Simulation summary

* Tl₅IF₄ (C2/m): hybrid DFT (HSE06) calculated direct band gap 2.55 eV, bandgap calculated with spin–orbit coupling (SOC) 2.16 eV, calculated minimum vertical band gap in the presence of SOC 2.30 eV
* YSb₅O₁₂ (R3̄m): DFT (r2SCAN) (remark: without LO-TO splitting) highest Γ-point phonon frequency 819 cm-1
* LuScIn (P63/mmc): DFT (r2SCAN) mean Bader basin volume V_Bader of Lu 20.0 Å3, mean Bader basin volume V_Bader of Sc 14.3 Å3, mean Bader basin volume V_Bader of In 39.0 Å3
* NbSi₂(101̄0) on NdSF(001): r2SCAN+rVV10 with HSE06 band edges (remark: this method failed a lab check: a barrier's change between two metals on one substrate; 4f levels left out) φBn -0.03 eV, φBp 2.08 eV
* rock-salt hafnium(III) nitride (Fm3̄m): HSE03 V/N 11.6 A^3/atom [observed: volume 11.53 Å³/atom (diffraction)]
* Li₆ZnV₃O₃H₆F₂₃ (R3), start: r²SCAN: G₀W₀@r2SCAN lowest direct QP gap from one-shot GW starting from r2SCAN 9.15 eV, offset of the smallest direct gap above the band gap in G0W0 starting from r2SCAN 0.00 eV
* HfCrAl (Amm2): DFT (r2SCAN) K0 114 GPa
* BaAu₅ (P6/mmm): DFT (r2SCAN) plasma frequency 5.55 eV, √⟨v_F²⟩ 7.21 ×10⁵ m/s, product of electrical resistivity ρ and carrier mean free path λ 13.5 ×10⁻¹⁶ Ω m², lowest Drude plasma frequency 4.55 eV, maximum plasma energy ħω_p 7.15 eV, ρλ along the most favorable axis 9.18 ×10⁻¹⁶ Ω m²